r2SCAN shifted to the HSE06 gap run on LiNbAs2O6 [C2] finished: refractive index at 589 nm nearly normal to the ab plane = 1.97, nb(589 nm) = 2.00, real part of the refractive index at 589 nm with the electric field 5° off the a axis = 2.21
PET-OMAD-S (machine-learned potential) run on GaAl3N3As [P3m1, No. 156], -2.4% equibiaxial strain in (0001), other strain components zero finished: frequency of the lowest Γ-point optical mode (negative values denote imaginary frequencies) = 78.81 cm^-1
r2SCAN with HSE06 band edges run on Ag2BeGeSe4 [#82], substitutional Ho impurity at the Ag site, growth environment most conducive to this defect, lattice site 2c (0, 0.5, 0.25) (remark: further charges may be stable) finished: E_f(q = +2, EF = E_VBM) = 0.41 eV, E_f(q = +1, EF = E_VBM) = 1.45 eV, E_f(q = 0, EF = E_VBM) = 2.58 eV
LDA run on bixbyite In2O3 [Ia-3, No. 206] finished: total (electronic + ionic) dielectric constant = 11
r²SCAN run on Na2Pt3Sb [R-3m, No. 166] finished: magnetic moment per atom = 0.0 μB/atom
r²SCAN run on Cs2LiNd(BO3)2 [Pbcm] finished: Cs RMS displacement per axis at 298 K = 0.132 angstrom, Li RMS displacement per axis at 298 K = 0.112 angstrom, Nd RMS displacement per axis at 298 K = 0.082 angstrom, B RMS displacement per axis at 298 K = 0.094 angstrom, O RMS displacement per axis at 298 K = 0.116 angstrom
r2SCAN shifted to the HSE06 gap run on FeOSe [P21/c, No. 14] finished: n∞ = 3.68, high-frequency dielectric constant ε∞ = 13.6, refractive index at 589 nm = 4.12, long-wavelength birefringence = 0.622, birefringence at a wavelength of 589 nm = 1.329, E_onset (direct absorption, α = 1/μm) = 1.23 eV
r²SCAN run on AgS2O6F2 [P21/c, No. 14] finished: average self-force constant of Ag = 164 N/m, average self-force constant of S = 1220 N/m, average self-force constant of O = 389 N/m, average self-force constant of F = 215 N/m
r2SCAN+rVV10 run on Sr2Pd2Bi [Immm, No. 71] finished: reflectance at a wavelength of 450 nm = 42 %, reflectance at a wavelength of 550 nm = 52 %, reflectance at a wavelength of 633 nm = 46 %, reflectance at a wavelength of 650 nm = 45 %
AM05 run on KIrTe2 [P-3m1, No. 164] finished: V/N = 28 A^3/atom
r2SCAN+rVV10 run on K2CuIn3Se6 [C2/c, No. 15] finished: V/N = 29 A^3/atom; vs measured: volume 28.88 Å³/atom (293 K, diffraction)
r²SCAN run on Rh2InP [Pmmn, No. 59] finished: spectral width of the hyperbolic regime = 0.00 eV, average interband ε₂ between 800 and 2500 nm = 18